Calculated properties

compound	space group	system	functional	remark	result	measured
monoclinic C6H10N2Na2O10S2Zn	#14	-	r2SCAN+rVV10	-	electron density of states mass 1.4 m_e; effective density of conduction states at 300 K 4.2e+19 per cm³; distance to the next conduction band 0.11 eV; hole mass 11 m_e; hole density of states mass 6.7 m_e; effective density of valence states at 300 K 4.3e+20 per cm³	-
Cr3Mn in contact with a-SiO2	-	-	r²SCAN	a learned potential made the glass	effective work function 3.933 eV; work function of the parted electrode 4.091 eV	-
monoclinic C13H11N3O3S	#5	-	r2SCAN + SOC	-	r2SCAN gap with the coupling 1.81 eV	-
TiV3	Fm-3m	-	r²SCAN	-	nearest neighbours (Ti–V) 2.68 Å; nearest neighbours (V–V) 2.68 Å	-
rhombohedral LuFe2O4	#166	-	PBE0	in its own antiferromagnetic order	magnetic moment 0.00 μB per atom	net moment 0.414 μB/atom (a saturated moment, from the magnetisation)
SrGe2O5	Cmce	-	r²SCAN	-	elastic constant (C11) 332 GPa; elastic constant (C12) 90.0 GPa; elastic constant (C13) 48.8 GPa; elastic constant (C22) 282 GPa; elastic constant (C23) 45.6 GPa; elastic constant (C33) 180 GPa	-
tetragonal HfPd4Au4	#139	(301)-oriented surface	RPBE	-	surface energy 1.00 J/m²	-
Ag5Si	P-62m	-	PET-OMat-S (machine-learned potential)	-	lowest optical phonon at the zone centre (negative if imaginary) -47.52 cm⁻¹	-
monoclinic YScTa2O8	#3	-	G0W0+BSE	-	binding energy of the lowest direct exciton 0.835 eV; energy of the lowest bright exciton 5.435 eV; onset of strong absorption (10 per μm) 5.497 eV; reflectance at 589 nm 14.03 %; refractive index at 589 nm 2.198	-
orthorhombic Sr2InBi2	#36	-	r2SCAN+rVV10	-	reflectance (450 nm) 49 %; reflectance (550 nm) 47 %; reflectance (633 nm) 45 %; reflectance (650 nm) 44 %	-
InTaF6	P1	-	r²SCAN	-	mean Bader basin volume (In) 28.6 Å³; mean Bader basin volume (Ta) 8.6 Å³; mean Bader basin volume (F) 15.6 Å³	-
Ca5MgTe6	C2/m	F on Te's site, site 4i at 0.26 0 0.74	HSE	further charges may be stable	transition level above valence band (+1/-1) 2.16 eV; transition level below conduction band (+1/-1) 0.21 eV	-
tetragonal La2Ir3PtGa4	#115	-	r²SCAN	-	nearest neighbours (Ir–Ga) 2.51 Å; nearest neighbours (Pt–Ga) 2.52 Å; nearest neighbours (La–Ir) 3.26 Å	-
hexagonal Zr3RhPt2Zn3	#189	-	r²SCAN	-	electrons per atom (filled shells, Zr 4d) 3.2; band centre from the Fermi level (filled shells, Zr 4d) -2.56 eV; electrons per atom (filled shells, Rh 4d) 8.6; band centre from the Fermi level (filled shells, Rh 4d) -2.60 eV; electrons per atom (filled shells, Pt 5d) 8.9; band centre from the Fermi level (filled shells, Pt 5d) -4.09 eV	-
Ag2ZnSiTe4	I-4	interstitial H	the study of a defect in DD-RSH-CAM (with r2SCAN's lattice and size correction)	-	defect's donor level by DD-RSH-CAM, below the conduction-band bottom 1.09 eV; defect's acceptor level by DD-RSH-CAM, above the valence-band top 0.81 eV; defect's deepest level by DD-RSH-CAM, from the nearer band edge 0.81 eV; formation energy of interstitial H⁺ at the valence-band top, from H2 gas, by DD-RSH-CAM 0.99 eV	-
orthorhombic CsCuNpSe3	#63	-	r2SCAN+rVV10	-	electron effective mass 4.00 electron masses	-
monoclinic Ba3PdAs	#14	-	r2SCAN+rVV10	-	electrons per atom (filled shells, Ba 5p) 6.0; band centre from the Fermi level (filled shells, Ba 5p) -14.14 eV; electrons per atom (filled shells, Pd 4d) 9.7; band centre from the Fermi level (filled shells, Pd 4d) -2.71 eV; electrons per atom (filled shells, As 4s) 1.8; band centre from the Fermi level (filled shells, As 4s) -9.82 eV	-
triclinic Ti4CoNi3	#2	ordered P-1 structure with 50% unlike-atom pairs	vdW-DF3-opt2	-	density of states within about 0.4 eV of the Fermi level 0.847 states/eV per atom	-
tetragonal Sr5Co2N4	#130	at a temperature of 300 K	r²SCAN	-	cubic forces at classical thermal displacements percent of harmonic 21; four phonon percent of heat carrying phonons scattering 6; tunnelling percent of conductivity 15	-
GdCuO2	P63/mmc	-1% biaxial strain in the (0001) plane	GGA-PBEsol	-	magnetic moment 1.75 μB per atom	-
orthorhombic Cu3SbSe4	#25	-	RPA@r2SCAN	-	energy relative to the I-42m order 84.45 meV/atom	-
cubic VMn2Ru	#216	-	r²SCAN	-	site moments (V) 1.43 μB; site moments (Ru) -0.04 μB	-
orthorhombic Pt5Ga3	#55	uniaxial strain ε = -1% along [001]	r²SCAN	-	density of states within about 0.4 eV of the Fermi level 0.274 states/eV per atom; energy relative to the unstrained cell 0.584 meV/atom; uniaxial stress, positive in tension -1.304 GPa	-
orthorhombic Sr2Pd2Ge3	#63	-	r²SCAN	-	absorption of a small sphere in water (400 to 700 nm) 16 μm²/μm³; absorption of a small sphere in water (700 to 1350 nm) 7.3 μm²/μm³	-
tetragonal V5WRu4	#123	-	r²SCAN	-	states at the Fermi level 0.87 per eV per atom	-
Ag2(NH3)(N5)2	P21/c	-	r2SCAN shifted to the HSE06 gap	-	refractive index at 589 nm (perpendicular to the ab plane) 1.67; refractive index at 589 nm (along b) 1.82; refractive index at 589 nm (along a) 1.82	-
tetragonal K2MgWO2(PO4)2	#92	-	r²SCAN	-	quadrupole coupling size (Mg) 3.48 MHz; highest NQR line (Mg) 0.963 MHz; field gradient Vzz (W) 23.2 ×10²¹ V/m²; field gradient's asymmetry (W) 0.65; field gradient Vzz (P) 3.41 ×10²¹ V/m²; field gradient's asymmetry (P) 0.81	-
tetragonal ZrTi3Fe4	#123	neutral Ti vacancy (site 3 of 3), calculated in a cell of 32 atoms	HSEsol	doubtful	density of states within about 0.4 eV of the Fermi level 0.266 states/eV per atom	-
hexagonal YSc6Mg	#187	-	r²SCAN	-	resistivity times mean free path along worst axis 42.7 ×10⁻¹⁶ Ω m²; spin polarisation of current -16 %	-
Pb2Ti4O9F2	C2/m	at 300 K	r²SCAN	-	frequency below which heat is carried (50%) 142 cm-1; frequency below which heat is carried (90%) 421 cm-1	-
Na4Ga3Ge3O12Cl sodalite	-	-	r²SCAN	-	energy above hull 0.0 meV/atom; cohesive energy 4.61 eV/atom; density 3.27 g/cm³	-
triclinic K2CaV2O7	#2	-	r²SCAN	-	static dielectric constant 7.7	-